Zr2WSiGe [Pmc21], 2 + 2 superlattice
functional: DFT (PBEsol)
energy of formation: -0.74 eV per atom

Pb2AlPaO6 [R3]
functional: r2SCAN meta-GGA
energy of formation: -2.60 eV per atom

trigonal SrScInCl6 [P-31c]
functional: r2SCAN+rVV10
energy of formation: -2.27 eV per atom

tetragonal La5Ag2Sb [I4/mcm]
functional: r2SCAN meta-GGA
energy of formation: -0.50 eV per atom

M-YTaO4 [C2/c]
functional: r2SCAN meta-GGA
energy of formation: -3.56 eV per atom
lab value: formation enthalpy = -2067 kJ/mol, or -3.571 eV/atom (powder, 298 K, oxide melt solution calorimetry)

szomolnokite (FeSO4·H2O) [C2/c]
functional: vdW-DF3-opt2
energy of formation: -1.25 eV per atom
lab value: formation enthalpy = -1243.7 kJ/mol for FeSO4(H2O) (298 K)

orthorhombic Cs2Sb [Pnma]
functional: LAK
energy of formation: -0.55 eV per atom

hexagonal Th7Pt3 [P6_3mc]
functional: r2SCAN meta-GGA
energy of formation: -0.80 eV per atom

orthorhombic Mg2Ag4Ga5 [Immm]
functional: r2SCAN meta-GGA
energy of formation: -0.04 eV per atom

monoclinic CoAsS4 [C2/m]
functional: r2SCAN meta-GGA
remark: doubtful: it includes the strain energy of another functional's geometry
energy of formation: -0.28 eV per atom

tetragonal V5Zn2Al [I4/mmm]
functional: PET-MAD-S 1.6 (machine-learned potential)
energy of formation: -0.12 eV per atom

monoclinic BaLaAlS4 [P2_1/m]
functional: DFT (PBEsol)
energy of formation: -1.87 eV per atom

orthorhombic SrZn2 [Imma]
functional: r2SCAN meta-GGA
energy of formation: -0.25 eV per atom

orthorhombic Mn2FeAl [Pmmm]
functional: r2SCAN meta-GGA
energy of formation: -0.16 eV per atom

monoclinic In6S7 [P2_1/m]
functional: BLYP
energy of formation: -0.53 eV per atom

InSn5Te6 [C2/m]
functional: r2SCAN+rVV10
energy of formation: -0.29 eV per atom

Y3Ni5Al19 [Cmcm]
functional: r2SCAN meta-GGA
energy of formation: -0.53 eV per atom

tetragonal Ba2CaOsO6 [I4/m]
functional: SCAN+rVV10
remark: not the ground state
energy of formation: -2.60 eV per atom

orthorhombic RhGeO4 [Cmmm]
functional: SevenNet-l3i5 (machine-learned potential)
energy of formation: -1.11 eV per atom

cubic NbIr2Al [Fm-3m]
functional: DFT (PBEsol)
energy of formation: -0.51 eV per atom

orthorhombic LiPt4Ni2Pd2 [Imm2]
functional: HSE06 hybrid DFT
energy of formation: -0.31 eV per atom

hexagonal BaLuGe4N7 [P6_3mc]
functional: r2SCAN meta-GGA
energy of formation: -0.73 eV per atom

K2SrSnTe4 [I-42m]
functional: PET-MAD-S 1.6 (machine-learned potential)
energy of formation: -1.14 eV per atom

orthorhombic Cu7Zn2Ga2 [Imm2]
functional: r2SCAN meta-GGA
energy of formation: -0.04 eV per atom